Crystal; Symmetry; System; experiment; Method; Volume [Å³ per atom]
rhombohedral GaLiKH5; R3; -; -; DFT (PBE); 16.0
TiN; P63/mmc; -; TiN (Fm-3m): volume 9.51 Å³/atom (diffraction); vdW-DF-C09; 9.4
AgAu; P3m1; -; -; DFT (PBE); 18.1
orthorhombic AlMgNaF6; Imma; -; -; DFT (r2SCAN); 13.6
hexagonal CaF2; P63/mmc; -; CaF2 (Fm-3m): volume 13.50 Å³/atom (100 K, diffraction); hybrid DFT (HSE06); 12.5
rutile GeO2; -; biaxial ε∥ = -1.5%, (001) plane; unstrained GeO2 (P42/mnm): volume 9.22 Å³/atom (diffraction); rigid-ion Morse (force field); 9.2
triclinic VNb2Be6N9; P1; -; -; DFT (r2SCAN); 9.3
BeFeF5; C2/c; -; -; r2SCAN+U; 12.8
orthorhombic VCrO4; Pna21; -; VCrO4 (Cmcm): volume 11.38 Å³/atom (diffraction); r2SCAN+U; 9.7
cubic Pt; Fm-3m; -; volume 15.09 Å³/atom (diffraction); PET-OMAD-S (machine-learned potential); 15.0
rhombohedral Cd2Mn2NaP3; R3m; -; -; r2SCAN+rVV10; 20.6
Na2Cu4S3; C2/m; -; volume 16.50 Å³/atom (diffraction); hybrid DFT (HSE06); 16.8
tetragonal Pb4Tm2NaK; P4/mmm; -; -; DFT (r2SCAN); 29.3
orthorhombic TiZr5O2; P2221; -; -; DFT (PBEsol); 16.7
Heusler LiPd2Ge; Fm-3m; -3% uniaxial strain along [001]; -; DFT (PBE); 14.1
CdZnSe2; P-4m2; -; -; PET-OMAD-S (machine-learned potential); 25.1